DFT results

[SevenNet-0 (machine-learned potential)] Cu₂NaKC₄ (space group P4/mmm) (remark: without LO-TO splitting): highest Γ-point phonon frequency = 1936 cm^-1
[DFT-r2SCAN] strontium peroxide (SrO₂) (space group Cmcm), -1% strain applied along the [100] axis (remark: without LO-TO splitting): highest Γ-point phonon frequency = 887 cm^-1 [expt.: unstrained SrO2 (I4/mmm): highest zone-centre phonon = 865 cm⁻¹ (powder, Raman)]
[MACE-MPA-0 (machine-learned potential)] CuNiRhTa (space group I4̄m2) (remark: without LO-TO splitting): highest Γ-point phonon frequency = 207 cm^-1
[MACE-MPA-0 (machine-learned potential)] MgCdNi4Ga2 (space group Cmmm) (remark: without LO-TO splitting): highest Γ-point phonon frequency = 306 cm^-1
[r2SCAN+D3(BJ)] ZnBaOSe (space group P6₃mc), constrained to the BaZnOS lattice (remark: without LO-TO splitting): highest Γ-point phonon frequency = 625 cm^-1
[DFT-r2SCAN] PbThNa₂SeS₃ (space group Pm) (remark: without LO-TO splitting): highest Γ-point phonon frequency = 276 cm^-1
[SevenNet-0 (machine-learned potential)] PtNiF₆ (space group R3̄), -1.5% isotropic strain within the (101̄0) plane (remark: without LO-TO splitting): highest Γ-point phonon frequency = 581 cm^-1
[DFT-PBEsol] CdMg₂Se₂Te (space group Cmc2₁) (remark: without LO-TO splitting): highest Γ-point phonon frequency = 287 cm^-1
[DFT-r2SCAN] Co₂YSi₂ (space group I4/mmm) (remark: without LO-TO splitting): highest Γ-point phonon frequency = 410 cm^-1
[DFT-r2SCAN] TiNaCsF₆ (space group Pbcm) (remark: without LO-TO splitting): highest Γ-point phonon frequency = 628 cm^-1
[DFT-r2SCAN] CoTa₄Si (space group I422), +0.8% strain applied along the [110] axis (remark: without LO-TO splitting): highest Γ-point phonon frequency = 431 cm^-1
[DFT-r2SCAN] BiSnIn (space group F4̄3m) (remark: without LO-TO splitting): highest Γ-point phonon frequency = 86 cm^-1